Calculated properties

Crystal	Symmetry	Case	Theory	Remark	Calculated E_gap [eV]	lab value
Y2ScS3	P-3m1	-	DFT-r2SCAN	-	0.00	-
C19H18N2	P-1	-	DFT-HSE06	-	3.21	-
Pt12In3Bi	P4/mmm	-	DFT-r2SCAN	-	0.00	-
Ir2Zn	Cm	-	DFT-r2SCAN	-	0.00	-
Ti3Pd3GeSi2	P-62m	-	DFT-HSE06	-	0.00	-
CsZn4BiAs2	P4/mmm	-	mBEEF	-	0.00	-
MoMnAs	-	(110)-oriented film, around 8 Å in thickness, indices relative to the ordered structure's axes, outermost Mn exchanged for Ti	HSE12s	-	0.00	-
Bi4Se4IBr3	Cm	-	HSE06+D3(BJ)	-	1.74	-
InGeSe	R-3m	-	DFT-HSE06	-	0.97	-
HfTiNi4Al2	P-6m2	-	DFT-r2SCAN	-	0.00	-
InSeS	Cm	-	r2SCAN50	-	3.19	-
spinel iron orthogermanate	-	-	r2SCAN0	-	3.34	optical gap 2.3 eV (spinel, single crystal, approximate, optical absorption edge)
La3Al2Sn3	Cmcm	-	DFT-r2SCAN	-	0.00	-
Na2VF5	C2/c	-	DFT-HSE06	-	3.79	-
Pd3P2S8	P-3m1	-	DFT-HSE06	-	2.60	optical gap 2.0 eV (roughly, at 300 K, from a Tauc plot of transmittance, on an exfoliated single crystal)
LiFeO2	P63mc	-	DFT-HSE06	-	2.45	-
ZnUF6	C2/m	-	DFT-HSE06	-	3.56	-
Lu2HgSe2S2	C2/m	-	r2SCAN+rVV10	-	1.31	-
Na5SiAs3	P21/c	-	DFT-HSE06	-	1.61	-
CaPbCl4	C2/m	-	rSCAN	-	3.99	-
Tl3Ac2BiS6	C2/m	-	DFT-HSE06	-	1.97	-
K2BaSnI6	R3	+1.6% uniaxial strain along [11-20], other dimensions held	DFT-r2SCAN	-	3.21	-
Mg2ZnCrN4	I-42m	-	DFT-r2SCAN	-	1.07	-
Na2PdH2F8	C2/m	-	DFT-HSE06	-	4.34	-
Tb4N2Se3	C2/m	-	DFT-HSE06	4f levels left out	2.17	-
CaO2 (calcium peroxide)	Pna2_1	-	CAM-B3LYP	-	9.33	-
SrLaAgTe2Se	Cmcm	-	DFT-HSE06	-	1.60	-
K3AgSn3Se8	P4/nbm	-	DFT-HSE06	-	2.04	band gap 1.8 eV
CaSnF4	P4/mmm	-	DFT-HSE06	-	4.54	-
Mg3Nb2O8	R-3m	keeping the Mg3V2O8 lattice	DFT-HSE06	-	5.93	-